DFT results

1. trigonal Mg3As2: PET-OMat-S (machine-learned potential) enthalpy of formation -0.59 eV per atom; vs observed: Mg3As2 (phase not stated): formation enthalpy = -371.5 kJ/mol, or -0.7701 eV/atom (298 K)
2. K3Cr4F12 (space group Amm2): r²SCAN+U enthalpy of formation -2.91 eV per atom
3. SnCuRhRu (space group No. 216): PBEsol enthalpy of formation -0.09 eV per atom
4. Ga3Pd2La (space group No. 191): r²SCAN+rVV10 enthalpy of formation -0.81 eV per atom
5. BeLi2Cl4 (space group No. 121): HSEsol enthalpy of formation -1.81 eV per atom; vs observed: BeLi2Cl4 (phase not stated): formation enthalpy = -1320 kJ/mol (298 K)
6. Mg2BN2Br (space group No. 15): r2SCAN enthalpy of formation -1.27 eV per atom
7. TaAgCuAl (space group P4mm): r2SCAN enthalpy of formation -0.07 eV per atom
8. VCl2 (space group No. 15): r²SCAN+U enthalpy of formation -1.51 eV per atom; vs observed: VCl2 (CdI2 type, P-3m1): formation enthalpy = -110 kcal/mol (298 K)
9. CuAu-ordered Ga0.5Al0.5N (space group No. 115): PBE enthalpy of formation -0.86 eV per atom
10. B2 MoTa: PBEsol enthalpy of formation -0.19 eV per atom
11. Na4OI2 (space group I4/mmm): r²SCAN+rVV10 enthalpy of formation -1.46 eV per atom
12. UTeO6 (space group No. 14): HSE06+D3 enthalpy of formation -1.92 eV per atom
13. CuTe (space group No. 194): r2SCAN enthalpy of formation 0.02 eV per atom; vs observed: CuTe (Pmmn): formation enthalpy = -0.1202 eV/atom (powder, 298 K, high-speed emf)
14. Bi2Mg2Sr (space group No. 164): LDA (remark: doubtful: it includes the strain energy of another functional's geometry) enthalpy of formation -0.65 eV per atom
15. ZrSc2ThSb2 (space group No. 17): r²SCAN+rVV10 enthalpy of formation -0.78 eV per atom
16. SiO2 (space group No. 141): MACE-MPA-0 (machine-learned potential) enthalpy of formation -2.72 eV per atom; vs observed: SiO2 (α-tridymite): formation enthalpy = -909.06 kJ/mol (298 K)
17. Be2ZnBr6 (space group No. 25): r²SCAN+rVV10 enthalpy of formation -1.08 eV per atom
18. MgZrNiZn (space group F-43m): r²SCAN+rVV10 enthalpy of formation -0.28 eV per atom
19. CoCsO3 (space group No. 194): r²SCAN+U enthalpy of formation -1.04 eV per atom
20. Cd3Tl2Te4 (space group No. 134): r²SCAN+rVV10 enthalpy of formation -0.38 eV per atom
21. Rb4ZnO3 (space group P-1): r²SCAN+rVV10 enthalpy of formation -1.38 eV per atom
22. CdCs3H5 (space group No. 140): r2SCAN enthalpy of formation -0.27 eV per atom
23. ULi4O5 (space group No. 87): r²SCAN+rVV10 enthalpy of formation -2.73 eV per atom; vs observed: formation enthalpy = -2639.4 kJ/mol, or -2.7356 eV/atom (298.15 K, solution calorimetry)
24. Ga2CaP2 (space group No. 194): r²SCAN+rVV10 enthalpy of formation -0.81 eV per atom